{"compound": "Cs3Tl2InO6", "space_group": "C2/m", "method": "DSH", "calculated VBM–CBM gap [eV]": 3.26}
{"compound": "Hf5Ga", "space_group": "Cmmm", "system": "(010) surface, 6.5 Å film", "method": "SCAN+rVV10", "calculated VBM–CBM gap [eV]": 0.00}
{"compound": "Sr4Au4As3P", "space_group": "Imm2", "system": "-1.5% biaxial strain in the (001) plane", "method": "DFT-HSE06", "calculated VBM–CBM gap [eV]": 0.68}
{"compound": "V3Ga2", "space_group": "P4/mbm", "system": "(100) surface, 9.8 Å film", "method": "DFT-HSE06", "calculated VBM–CBM gap [eV]": 0.00}
{"compound": "MgSc2HfO6", "space_group": "R-3", "method": "HSEsol", "calculated VBM–CBM gap [eV]": 6.48}
{"compound": "C13H10O3S4", "space_group": "P-1", "method": "r2SCAN+rVV10", "calculated VBM–CBM gap [eV]": 0.71}
{"compound": "LiAuI2", "space_group": "R-3m", "method": "DFT-HSE06", "calculated VBM–CBM gap [eV]": 3.19}
{"compound": "Pb3SnSTe3", "space_group": "R3m", "system": "uniaxial strain ∥ [0001]: +2%", "method": "DFT (LDA)", "calculated VBM–CBM gap [eV]": 0.27}
{"compound": "WNbSiN", "space_group": "Pmm2", "method": "optB88-vdW", "calculated VBM–CBM gap [eV]": 0.00}
{"compound": "Tl2HSBr", "space_group": "P21/m", "system": "+2% uniaxial strain along [100], other dimensions held", "method": "RS-DDH", "calculated VBM–CBM gap [eV]": 2.75}
{"compound": "La2MgO4", "space_group": "P42/ncm", "method": "DFT-HSE06", "calculated VBM–CBM gap [eV]": 4.64}
{"compound": "MgSiN2", "space_group": "R3m", "method": "r2SCANh", "calculated VBM–CBM gap [eV]": 2.86, "lab value": "MgSiN2 (Pna21): band gap 5.6 eV (X-ray emission and absorption)"}
{"compound": "tetragonal perovskite BTO", "method": "rVV10", "calculated VBM–CBM gap [eV]": 1.79, "lab value": "band gap 3.26 eV (tetragonal, 298 K)"}
{"compound": "AcCo2PaO6", "space_group": "R-3", "method": "r2SCAN+U", "calculated VBM–CBM gap [eV]": 2.82}
{"compound": "cubic calcium metasilicate perovskite", "method": "AM05", "calculated VBM–CBM gap [eV]": 3.91}
{"compound": "Fr2NaMgF6", "space_group": "Fm-3m", "method": "DFT-HSE06", "calculated VBM–CBM gap [eV]": 0.00}
{"compound": "Rb3AsBr6", "space_group": "P2_1/c", "method": "DFT-HSE06", "calculated VBM–CBM gap [eV]": 3.87}
{"compound": "BaCuInSn", "space_group": "R3m", "system": "with the lattice vectors of BaPdInSn", "method": "rev-vdW-DF2", "calculated VBM–CBM gap [eV]": 0.00}
{"compound": "Hf2Cr", "space_group": "C2/m", "method": "DFT-r2SCAN", "calculated VBM–CBM gap [eV]": 0.00}
{"compound": "ordered Mg0.25Hg0.5Cd0.25S", "space_group": "I-42m", "method": "DFT-HSE06", "calculated VBM–CBM gap [eV]": 1.73}
{"compound": "Sc4Zr2In3N3", "space_group": "C2/c", "method": "DFT-r2SCAN", "calculated VBM–CBM gap [eV]": 0.00}
{"compound": "Sr2NCl (strontium nitride chloride)", "space_group": "R-3m", "method": "DFT-r2SCAN", "calculated VBM–CBM gap [eV]": 2.21}
{"compound": "FeIrCo4", "space_group": "Pmmm", "system": "(110) surface, 8.2 Å film", "method": "DFT-r2SCAN", "remark": "not the ground state", "calculated VBM–CBM gap [eV]": 0.00}
{"compound": "rock-salt SmS", "space_group": "Fm-3m", "system": "4f electrons in the valence", "method": "DFT-HSE06", "calculated VBM–CBM gap [eV]": 0.00, "lab value": "band gap 0.2 eV (semiconducting, 4f-5d separation)"}
{"compound": "InPaV2O8", "space_group": "I-4", "method": "DFT-HSE06", "calculated VBM–CBM gap [eV]": 2.18}
{"compound": "Hf3Ni3Sb4", "space_group": "I-43d", "method": "r2SCAN+rVV10", "calculated VBM–CBM gap [eV]": 0.66}
{"compound": "Gd2O2(CO3)", "space_group": "Pnma", "method": "DFT-HSE06", "calculated VBM–CBM gap [eV]": 5.93}
{"compound": "TiNb2Si2", "space_group": "P4/mbm", "method": "DFT-r2SCAN", "calculated VBM–CBM gap [eV]": 0.00}
{"compound": "InOF (indium oxyfluoride)", "space_group": "Pbcm", "method": "DFT-HSE06", "calculated VBM–CBM gap [eV]": 2.76}
{"compound": "VZrCN", "space_group": "P4/nmm", "method": "HISS+SOC", "calculated VBM–CBM gap [eV]": 0.00}
{"compound": "RbHgSbSe3", "space_group": "P2_1/c", "method": "DFT-HSE06", "calculated VBM–CBM gap [eV]": 1.78, "lab value": "optical gap 1.7 eV (roughly, at an unstated temperature, by diffuse reflectance)"}
{"compound": "BeAl2S4", "space_group": "I-42m", "method": "DFT-HSE06", "calculated VBM–CBM gap [eV]": 4.00}